Simulation summary

Ruddlesden-Popper Ba2ZrO4 (under 9 GPa pressure) was studied in DFT (LDA), where its volume equals 15.3 Å³/atom. As measured, Ba2ZrO4 (I4/mmm) at ambient pressure has a volume of 17.16 Å³/atom (diffraction). Na2SiS3 in Cmc2_1, no. 36 was studied in DFT-r2SCAN, where its volume equals 23.9 Å³/atom.